Simulation summary

With HSE06 hybrid DFT, we obtain for AgPbTeF (space group P4/nmm) an a of 4.279 angstrom, a lattice constant c of 9.941 angstrom, a density of 8.423 g/cc, a mean nearest-neighbour distance of 2.746 angstrom and an average distance between Ag and its 8 nearest neighbours of 2.966 angstrom. Measurements on Ba2BiInS5 (Cmc21) find a = 4.253, b = 18.252, c = 12.685 Å (293 K, diffraction, on the paper's own axes) and a density of 5.118 g/cm³ (single crystal, 293 K, X-ray density, single-crystal X-ray diffraction). Calculations on Ba2BiInS5 (space group Cmc2_1) with r2SCAN meta-GGA yield an a of 4.188 angstrom, a b-axis lattice constant of 18.48 angstrom, a lattice constant c of 12.91 angstrom, a density of 5.044 g/cc, a mean nearest-neighbour distance of 2.693 angstrom and an average distance between Ba and its 8 nearest neighbours of 3.303 angstrom. Calculations on Ge3Si3C2 (space group Pm) (+1.5% biaxial strain in the (001) plane) with r2SCAN meta-GGA yield an a of 6.037 angstrom, a b-axis lattice constant of 3.567 angstrom, a lattice constant c of 6.141 angstrom, a density of 4.096 g/cc, a mean nearest-neighbour distance of 2.001 angstrom and a smallest first-neighbour distance of carbon of 1.579 angstrom. Experiment gives LaTa3O9 (Pnma) a = 6.543, b = 7.649, c = 12.583 Å (diffraction, on the paper's own axes). With r2SCAN meta-GGA, we obtain for LaTa3O9 (space group Pnma) an a of 6.588 angstrom, a b-axis lattice constant of 7.686 angstrom, a lattice constant c of 12.53 angstrom, a density of 8.644 g/cc and a mean nearest-neighbour distance of 1.998 angstrom. In the lab, ZrO2 (P42/nmc) shows a = 5.11 Å (tetragonal, face-centred fluorite-type cell). Calculations on ZrO2 (space group P42/nmc) with PBE0 yield an a of 3.590 angstrom and a lattice constant c of 5.203 angstrom. In experiments on Be (P63/mmc), a = 2.286, c = 3.587 Å (hcp, single crystal, 293 K, 99.0% Be, X-ray diffraction). Calculations on Be (space group P6_3/mmc) with HSEsol yield an a of 2.259 angstrom and a lattice constant c of 3.541 angstrom. With r2SCAN+D3(BJ), we obtain for bromine substituting for iodine (2-fold site) in PoI4 (space group P-1) (1 out of 24) an a of 7.401 angstrom, a b-axis lattice constant of 8.067 angstrom, a lattice constant c of 8.083 angstrom, an avg. dopant–NN distance (2 neighbors) of 2.975 angstrom and a change in average atomic volume of -0.648 %. In experiments on unstrained NiTiO3 (R-3), the density is 5.08 g/cm³. In experiments on unstrained NiTiO3 (ilmenite type, R-3), a = 5.039, c = 13.811 Å. Calculations on ilmenite NiTiO3 (space group R-3) (+3% uniaxial strain along [1-100]) with HSE06 hybrid DFT (remark: not the ground state) yield an a of 5.121 angstrom, a lattice constant c of 13.69 angstrom, a density of 5.060 g/cc, a mean nearest-neighbour distance of 1.896 angstrom, a smallest first-neighbour distance of nickel of 2.039 angstrom and a maximum first-shell bond length around nickel of 2.141 angstrom. Calculations on Ga3Al5N7P (space group P3m1) with r2SCAN meta-GGA yield an a of 3.203 angstrom, a lattice constant c of 21.05 angstrom, a density of 4.200 g/cc and a mean nearest-neighbour distance of 1.936 angstrom. With DFT (PBEsol), we obtain for CrHfN2 (space group I4_1/amd) an a of 4.361 angstrom, a lattice constant c of 8.541 angstrom, a density of 10.57 g/cc, a mean nearest-neighbour distance of 2.110 angstrom and an average distance between N and its 6 nearest neighbours of 2.166 angstrom. Calculations on BeCdSeTe (space group Pmm2) (+1% biaxial strain parallel to (100)) with HSE06 hybrid DFT yield an a of 4.015 angstrom, a b-axis lattice constant of 4.171 angstrom, a lattice constant c of 6.123 angstrom, a density of 5.311 g/cc, a mean nearest-neighbour distance of 2.450 angstrom and a smallest first-neighbour distance of tellurium of 2.477 angstrom. Calculations on GeSi2 (space group Imma) (-3% biaxial strain in the (001) plane) with DFT (PBEsol) yield an a of 3.780 angstrom, a b-axis lattice constant of 11.32 angstrom, a lattice constant c of 5.626 angstrom, a density of 3.553 g/cc, a mean nearest-neighbour distance of 2.339 angstrom and a smallest first-neighbour distance of silicon of 2.323 angstrom. With r2SCAN meta-GGA, we obtain for Ag2ZnGeTe4 (space group I-42m) an a of 6.149 angstrom, a lattice constant c of 12.96 angstrom, a density of 5.858 g/cc and a mean nearest-neighbour distance of 2.674 angstrom. As measured, ZrGeO4 (I41/a) has a = 4.866, c = 10.55 Å (X-ray diffraction). With BLYP, we obtain for scheelite-type ZrGeO4 an a of 4.952 angstrom and a lattice constant c of 10.846 angstrom. Calculations on CrRhNi6 (space group Fmmm) with DFT (PBEsol) yield an a of 4.977 angstrom, a b-axis lattice constant of 7.065 angstrom, a lattice constant c of 9.897 angstrom, a density of 9.678 g/cc and a mean nearest-neighbour distance of 2.447 angstrom. Calculations on Mg4YPt2 (space group P42/mnm) with r2SCAN meta-GGA yield an a of 7.933 angstrom, a lattice constant c of 4.458 angstrom, a density of 6.822 g/cc, a mean nearest-neighbour distance of 2.718 angstrom and a minimum interatomic distance of 2.676 angstrom. Calculations on lanthanum substituting for europium in EuPtGe (space group P2_13) (1 out of 8) with DFT (PBEsol) yield an a of 6.468 angstrom, an avg. dopant–NN distance (20 neighbors) of 3.627 angstrom and a change in average atomic volume of 0.104 %. With r2SCAN meta-GGA, we obtain for carbon substituting for boron in Ti2TaB6 (space group P6/mmm) (1 out of 18) an a of 5.254 angstrom, a lattice constant c of 3.257 angstrom, an avg. dopant–NN distance (3 neighbors) of 1.707 angstrom and a change in average atomic volume of -0.679 %. Calculations on Lu2AsBi (space group R-3m) (+2.4% biaxial strain parallel to (0001)) with r2SCAN meta-GGA yield an a of 4.269 angstrom, a lattice constant c of 20.41 angstrom, a density of 9.800 g/cc, a mean nearest-neighbour distance of 2.954 angstrom, a smallest first-neighbour distance of arsenic of 2.910 angstrom and a maximum first-shell bond length around arsenic of 2.910 angstrom. Experiment gives InSb (F-43m) a = 6.479 Å (zincblende) and a density of 5.76 g/cm³ (solid at its melting point). With r2SCAN meta-GGA, we obtain for InSb-I an a of 6.556 angstrom, a density of 5.576 g/cc, a mean nearest-neighbour distance of 2.839 angstrom and an average distance between Sb and its 4 nearest neighbours of 2.839 angstrom. In experiments on AgAlO2 (P63/mmc), a = 2.896, c = 12.219 Å (diffraction). With DFT (PBEsol), we obtain for 2H delafossite AgAlO2 an a of 2.882 angstrom, a lattice constant c of 12.18 angstrom, a density of 6.324 g/cc and a mean nearest-neighbour distance of 1.962 angstrom. With DFT (PBEsol), we obtain for MnPdP (space group Pmmn) (spins up-up-down-down) an a of 3.611 angstrom, a b-axis lattice constant of 3.616 angstrom, a lattice constant c of 5.875 angstrom, a density of 8.326 g/cc and a mean nearest-neighbour distance of 2.270 angstrom. Calculations on Ca2SnTe3 (space group Immm) with DFT (PBEsol) yield an a of 4.456 angstrom, a b-axis lattice constant of 6.302 angstrom, a lattice constant c of 13.44 angstrom, a density of 5.119 g/cc and a mean nearest-neighbour distance of 3.151 angstrom. With revPBE+D3, we obtain for Ca12Al14O33 (space group I-4) an a of 12.037 angstrom and a lattice constant c of 11.948 angstrom. In the lab, CuGaS2 (I-42d) shows a = 5.36, c = 10.49 Å (chalcopyrite, 298 K). Calculations on chalcopyrite CuGaS2 (space group I-42d) with HSE06+D3 yield an a of 5.287 angstrom and a lattice constant c of 10.409 angstrom. With r2SCAN+rVV10, we obtain for BaLa2In2S7 (space group Pbam) an a of 11.597 angstrom, a b-axis lattice constant of 12.413 angstrom and a lattice constant c of 4.077 angstrom. Calculations on TiIr2 (space group Cmmm) with r2SCAN meta-GGA yield an a of 3.867 angstrom, a b-axis lattice constant of 11.89 angstrom, a lattice constant c of 3.788 angstrom, a density of 16.49 g/cc and a mean nearest-neighbour distance of 2.674 angstrom. Calculations on Mg2SiS4 (space group P-3m1) (uniaxial [11-20] strain of +1%) with HSE06 hybrid DFT yield an a of 7.355 angstrom, a lattice constant c of 5.932 angstrom, a density of 2.432 g/cc, a mean nearest-neighbour distance of 2.258 angstrom, a smallest first-neighbour distance of magnesium of 2.555 angstrom and a maximum first-shell bond length around magnesium of 2.720 angstrom. Calculations on Ba2SrAg2 (space group P4/mbm) with r2SCAN meta-GGA yield an a of 8.890 angstrom and a lattice constant c of 4.872 angstrom. With r2SCAN meta-GGA, we obtain for indium substituting for gallium (site 2 of 2) in CaGa4O7 (space group C2/c) (1 out of 8) an a of 13.15 angstrom, a b-axis lattice constant of 9.240 angstrom, a lattice constant c of 5.675 angstrom, an avg. dopant–NN distance (4 neighbors) of 2.038 angstrom and a change in average atomic volume of 2.832 %. In the lab, SnSe (Pnma) at ambient pressure shows a density of 6.13 g/cm³. With HSE06 hybrid DFT, we obtain for SnSe (space group I4/m) (pressurized to 2 GPa) an a of 11.29 angstrom, a lattice constant c of 3.854 angstrom, a density of 5.348 g/cc, a mean nearest-neighbour distance of 2.685 angstrom, a smallest first-neighbour distance of tin of 2.685 angstrom and a maximum first-shell bond length around tin of 3.119 angstrom. With DFT (PBEsol), we obtain for Lu substituting for Gd in GdCd2 (space group P6/mmm) (25% Lu) an a of 4.900 angstrom, a lattice constant c of 3.359 angstrom, an avg. dopant–NN distance (14 neighbors) of 3.292 angstrom and a change in average atomic volume of -1.212 %.